Al3InC3 [R-3m], random-alloy phase by hybrid DFT (HSE06) => calculated band gap 1.93 eV
Li6LaPd2 intermetallic [P4/mmm] by DFT (r2SCAN) => calculated band gap 0.00 eV
Sb2SSe2 [P-3m1] by DFT (LDA) => calculated band gap 0.00 eV [measured: Sb2SSe2 (alloy, Pnma): band gap = 1.25 eV (nanostructure, optical absorption)]
RbNa2MoF6 [Pnnm] by hybrid DFT (HSE06) => calculated band gap 3.81 eV
BaLuCuS3 (barium lutetium copper sulfide) [Cmcm] by an optimally tuned hybrid with spin-orbit coupling => calculated band gap 2.59 eV
MgGaVO4 (magnesium gallium vanadium oxide) [Imma] by GW (G0W0 from r2SCAN) => calculated band gap 2.34 eV
Sr2RhO4 [I41/acd] by hybrid DFT (HSE06) => calculated band gap 1.24 eV
Cd2Zr3O8 (cadmium zirconium oxide) [C2/m], (010)-plane biaxial strain: +1.5%, cell clamped out of plane by DFT-PBEsol => calculated band gap 3.04 eV
ordered Al0.5In0.5Se [Pmmm], periodic 3/3 multilayer by DFT (r2SCAN) => calculated band gap 0.00 eV
ordered AgGa0.5Al0.5O2 [P-3m1] by G0W0 with spin-orbit coupling => calculated band gap 2.48 eV
BaSrCoWO6 [R3m] by hybrid DFT (HSE06) => calculated band gap 3.18 eV
orthorhombic GdFeO3 by r2SCAN0 => calculated band gap 5.13 eV [measured: band gap = 2.18 eV (powder, UV-vis diffuse reflectance)]
dolomite-type SrSn(BO3)2 by hybrid DFT (HSE06) => calculated band gap 5.77 eV
KInTe2 (potassium indium telluride) [I4/mcm] by DD-r2SCANH with spin-orbit coupling => calculated band gap 1.91 eV
InGa5Bi6 intermetallic [P3m1], -2% (0001) biaxial strain by DFT (r2SCAN) => calculated band gap 0.00 eV
AgTaF6 [P42/mcm] by DFT (r2SCAN) => calculated band gap 3.96 eV